Calculated properties

Compound & Space group & System & Functional & Remark & Result & experiment \\
\hline
Zn$_2$Cu$_5$Ni$_5$ & C2/m & - & r²SCAN & - & states at the Fermi level per eV per atom of its element (Ni 3d) 0.83; states at the Fermi level per eV per atom of its element (Cu 3d) 0.15; states at the Fermi level per eV per atom of its element (Zn 3d) 0.007 & - \\
ordered Ta$_{0.5}$Nb$_{0.5}$Rh$_2$Al$_3$ & I4/mmm & - & rev-vdW-DF2 & - & volume 15 Å³/atom & - \\
Sn$_3$Mg$_4$Ca & P4/mmm & - & r²SCAN & - & nearest neighbours (Sn–Sn) 2.82 Å; nearest neighbours (Mg–Sn) 2.87 Å; nearest neighbours (Ca–Sn) 3.63 Å & - \\
PdIr & P-6m2 & - & HSE12 & - & lowest optical phonon at the zone centre (negative if imaginary) 81.89 cm⁻¹ & - \\
Rb$_3$As (rubidium arsenide) & P6$_3$/mmc & n-type carriers & r2SCAN+SOC & The undoped crystal's own electrons and holes change the coefficient by 10 μV/K or more up to 10¹⁸ per cm³ at 300 K, up to 10¹⁹ at 600 K and up to 10¹⁹ at 900 K, and the second set's often at heavier doping and lower temperature too. Those values hang on the gap, and on giving electrons and holes the same relaxation time. r2SCAN usually makes a gap too narrow. HSE06 gives these bands a gap of 0.39 eV & highest power factor over relaxation time (300 K) 1.5 ×10¹⁰ W/(m K² s); highest power factor over relaxation time (600 K) 4.0 ×10¹⁰ W/(m K² s); highest power factor over relaxation time (900 K) 7.6 ×10¹⁰ W/(m K² s) & - \\
CrB-type scandium monosilicide (0 1 0) & - & outermost layer Sc, subsurface Si & r²SCAN & - & outer atoms move out from slab middle (Sc) -0.12 Å & - \\
Cs2NaLuBi2 & Ibam & - & r2SCAN+rVV10 & - & electron density of states mass 0.23 m_e; effective density of conduction states at 300 K 2.8e+18 per cm³; distance to the next conduction band 0.16 eV; hole mass 1.1 m_e; hole density of states mass 2.1 m_e; effective density of valence states at 300 K 7.6e+19 per cm³ & - \\
Ba$_2$Ru$_3$O$_{10}$H & P2$_1$2$_1$2$_1$ & - & r²SCAN & - & hole mass (along a) 6.2 m_e; hole mass (along b) 13 m_e; hole mass (along c) 45 m_e & - \\
ZnPt$_3$Ni$_2$ (1 0 0) & P4/mmm & outermost layer half a plane of Pt, subsurface Ni$_2$Zn & r²SCAN & - & work function 4.5 eV & - \\
AlN (aluminum nitride) & Fm-3m & $\mathrm{Ni_{Al}}$ center & r2SCAN with HSE06 band edges & - & transition level above valence band (-2/-3) 5.57 eV; transition level below conduction band (-2/-3) 0.49 eV & - \\
Sc$_3$LaTe$_6$ & P2$_1$/m & - & r2SCAN+rVV10 & - & electron density of states mass 1.2 m_e; effective density of conduction states at 300 K 3.5e+19 per cm³; distance to the next conduction band 0.20 eV; hole mass 0.47 m_e; hole density of states mass 0.81 m_e; effective density of valence states at 300 K 1.8e+19 per cm³ & - \\
Co$_8$LaCa$_7$N$_8$ & P-4m2 & - & r2SCAN+DMFT at 600 K with a fixed double counting & - & magnetic ions' share of the states at the poorer edge of the gap by DMFT, taken as 0 if there is no gap or a wide band sets it 0.00 % & - \\
AlPt$_2$TiLa & I-4m2 & - & r²SCAN & - & shear modulus 28.2 GPa; Young's modulus 78.9 GPa; Poisson ratio 0.40; density 9.99 g/cm³; hydrostatic bulk modulus 129 GPa; universal anisotropy index 0.13 & - \\
Al$_3$TbSrO$_7$ & Cmm2 & - & r²SCAN & - & field gradient Vzz (Sr) -7.47 ×10²¹ V/m²; field gradient's asymmetry (Sr) 0.53; quadrupole coupling size (Sr) 55.1 MHz; highest NQR line (Sr) 8.97 MHz & - \\
1T-platinum ditelluride & - & +2% biaxial strain in (0001), no Poisson relaxation & HSE06 & - & calculated band gap 0.0 eV & PtTe2 (1T monolayer, P-3m1): band gap 0.51 eV (monolayer, film, scanning tunneling spectroscopy) \\
beta-lithium phosphate & - & $\mathrm{Va_{O}}^{0}$ center, 2a site (0, 0.82, 0.83), O-rich conditions & r²SCAN & - & unrelaxed formation energy 5.76 eV; change of net moment 0.0 μB & - \\